Computed values

compound & space group & functional & remark & result & expt. \\
\hline
CaAuInO4 & C2/c & r2SCAN & - & density ρ 7.16 g/cm3; cohesive energy (E$_{coh}$) 4.38 eV per atom & - \\
N$_{2}$ScTi(10$\bar{1}$2) & P6$_{3}$/mmc, no. 194 & r2SCAN & - & vacuum work function 3.98 eV & - \\
Ta4CrMn3 & P4/mmm & r2SCAN & metallic, and in good metals electrons carry most of the heat & B/G ratio 2.01; v$_{l}$ 5.41 km s⁻¹; v$_{t}$ 2.96 km s⁻¹; mean acoustic wave velocity 3.30 km s⁻¹; Debye temperature θ$_{D}$ 405 K; minimum lattice thermal conductivity 1.1 W/mK & - \\
stannite-type CdCu$_{2}$SnTe$_{4}$ & - & BEEF-vdW & without LO-TO splitting & maximum zone-center phonon frequency (no LO-TO splitting) 172 cm⁻¹ & highest zone-centre phonon = 196 cm⁻¹ (powder, Raman) \\